Calculated properties

r²SCAN run on AlWZr [Imma, orthorhombic] finished: unscreened Drude plasma energy = 4.06 eV, minimum unscreened plasma energy over polarizations = 3.90 eV, lowest-energy plasmon = 18.40 eV, plasmonic quality factor −ε1/ε2 at 633 nm = 0.19, solar energy absorption of an opaque layer = 40 %, light transmittance τv of a 10 nm layer = 22 %
r²SCAN run on bct In, dilute solid solution of manganese (remark: it replaces In) finished: enthalpy of dissolution of the solute from its elemental form = 0.42 eV, solution energy referenced to the solute chemical potential at saturation = 0.62 eV, relaxation volume ΔV_rel = -14.0 Å³ per solute atom, magnetic moment of the solute atom = 4.4 Bohr magnetons
r²SCAN run on Ga₄ZrC₄ [P3̄m1, trigonal] finished: volume = 12.4 A^3/atom
r²SCAN run on SnRh₈Sb₂ [Immm, orthorhombic] finished: real relative permittivity (n² − k²) at 633 nm = -12, Im(ε) at 633 nm = 33
r²SCAN run on Rh8Pt2Sn [C2/m] finished: unscreened Drude plasma energy = 3.82 eV, minimum unscreened plasma energy over polarizations = 3.38 eV, plasmonic quality factor −ε1/ε2 at 633 nm = 0.98, solar energy absorption of an opaque layer = 21 %, light transmittance τv of a 10 nm layer = 14 %, energy width ΔE of the hyperbolic window = 0.00 eV
PBEsol run on LaSH [P6̄m2, hexagonal] finished: Debye temperature from elastic wave velocities = 403.2 K
r²SCAN+U run on Cr2O3 [C2/m] finished: shear modulus of elasticity = 101 GPa, modulus of elasticity = 248 GPa; vs lab value: Cr2O3 (R-3c): shear modulus 129 GPa, Young's modulus 276 GPa (probably elevated)
r²SCAN+rVV10 run on a-Hf₀.₈₅Al₀.₁₅O₁.₃₅N₀.₃₈ (remark: a learned potential made the glass) finished: mass density ρm = 9.01 g/cm^3
PBEsol run on NbSnAs [P4/nmm] finished: volume = 19.5 A^3/atom
PBEsol run on AgRbO₂ [Pmmm, orthorhombic], fluorine incorporated on the oxygen sublattice (F_O), 1 of 16 replaced (remark: doubtful) finished: calculated width of the largest electronic gap close to EF = 0.232 eV
r²SCAN run on Sc in the Ti matrix (T = 450 K) finished: GB segregation free energy = -0.098 eV, segregation energy at the most favorable site = -0.164 eV, ΔV per solute atom = 5.580 Å³
r²SCAN with spin–orbit coupling run on NbLi₃O₄ [P2/c, monoclinic], electron carriers finished: Seebeck coefficient at 900 K and a carrier concentration of 1e+18 cm⁻³ = -809 uV/K, Seebeck coefficient at 900 K and a carrier concentration of 1e+19 cm⁻³ = -611 uV/K, Seebeck coefficient at 900 K and a carrier concentration of 1e+20 cm⁻³ = -413 uV/K, Seebeck coefficient at 900 K and a carrier concentration of 1e+21 cm⁻³ = -221 uV/K
r²SCAN run on GaVHf [Imma, orthorhombic] finished: log-log slope of magnetic moment versus volume = 2.72, bulk modulus B = 120 GPa
r²SCAN run on CsCl-type CeHg [Pm-3m] finished: volume = 28.6 A^3/atom; vs lab value: volume 27.61 Å³/atom (diffraction)
r²SCAN run on Ir₂LiK₃O₉ [P6₃/mmc, hexagonal] finished: size of the spin moment per iridium atom with spin-orbit interaction included = 0.51 Bohr magnetons
r²SCAN run on Ta₂Ni/3C-SiC (110) Schottky junction finished: specific interface energy γi = 2.03 J/m2
r²SCAN+rVV10 with HSE06 band edges run on Bi₂Mg₂Sr [P3̄m1, trigonal], oxygen incorporated on the bismuth sublattice (O_Bi) finished: charge-state transition level (+1/0) referenced to the VBM = 0.62 eV, charge-state transition level (+1/0) under the CBM = 0.50 eV, charge-state transition level (0/−1) referenced to the VBM = 1.03 eV, charge-state transition level (0/−1) under the CBM = 0.09 eV
r²SCAN+rVV10 run on ThCsBr₅ [C2/c, monoclinic] finished: Th–Br nearest-neighbor distance = 2.77 Å, Cs–Br nearest-neighbor distance = 3.60 Å
r²SCAN with HSE06 band edges run on LiBO₂ [I4̄2d, tetragonal], lithium vacancy defect (Vac_Li), at the defect's most favorable μ limit finished: formation energy with the Fermi level at midgap = -1.13 eV
r²SCAN run on AlScO₃ [P6₃/mmc, hexagonal] finished: conduction-band effective mass = 0.73 m_e
HSE06 run on GaP, complex formed by zinc incorporated on the gallium sublattice and sulfur incorporated on the phosphorus sublattice (Zn_Ga–S_P) finished: M_tot (q = 0) = 0 Bohr magnetons
r²SCAN run on VCoO₄ [Cmcm, orthorhombic], (110)-oriented surface, slab thickness = 13.5 Å finished: CBM depth below vacuum = 5.19 eV
r²SCAN run on W₅V₆Ti [Immm, orthorhombic] finished: V–W nearest-neighbor distance = 2.64 Å, Ti–V nearest-neighbor distance = 2.68 Å
r²SCAN run on V2FeRh3 [Cmmm] finished: color coordinate L* = 85, a* = 0.00, b* = 1, colour coordinate C* (CIELAB) = 1
r²SCAN run on Bi₃Ir₂Mg₈ [Cmmm, orthorhombic] finished: absorption cross section per unit volume of a small sphere in water from 400 to 700 nm = 19 μm²/μm³, absorption cross section per unit volume of a small sphere in water from 700 to 1350 nm = 5.3 μm²/μm³
r²SCAN run on Nb₂Ti [C2/m, monoclinic] finished: Ti 3d projected DOS at the Fermi level (states/eV per Ti atom) = 1.23, Nb 4d projected DOS at the Fermi level (states/eV per Nb atom) = 0.99
r²SCAN run on La2Ag3Zn4Al [P-4m2] finished: color coordinate L* = 81, a* = -2, b* = 5, colour coordinate C* (CIELAB) = 5
the study of a defect (r²SCAN+rVV10, against HSE06's band edges) run on ZnMg₄Se₅ [R3m, rhombohedral], bismuth incorporated on the selenium sublattice (Bi_Se) finished: formation energy of the defect with the Fermi level at mid-gap, under growth conditions that favour it = 2.33 eV
r²SCAN run on Rh₆YLaB₄ [Pmmm, orthorhombic] finished: per-atom electron population of the occupied La(5d) states = 2.1, barycentre of the filled part of the La 5d band referenced to the Fermi energy = -3.21 eV, per-atom electron population of the occupied La(4f) states = 0.3, barycentre of the filled part of the La 4f band referenced to the Fermi energy = -2.30 eV, per-atom electron population of the occupied Y(4d) states = 1.9, barycentre of the filled part of the Y 4d band referenced to the Fermi energy = -2.95 eV
r²SCAN run on Ba₂As₃O₆Br [P2₁/m, monoclinic] finished: energy above hull (E_hull) = 0.0 meV/atom, cohesive energy = 4.64 eV per atom, crystallographic density Dx = 4.57 g/cm^3
r²SCAN+rVV10 run on GaSb3O6 [P21/m] finished: formation enthalpy = -1.57 eV per atom
r²SCAN+rVV10 run on Sn3Ge3Se2Te4 [Cm], at 1.5 GPa finished: calculated electronic band gap = 0.39 eV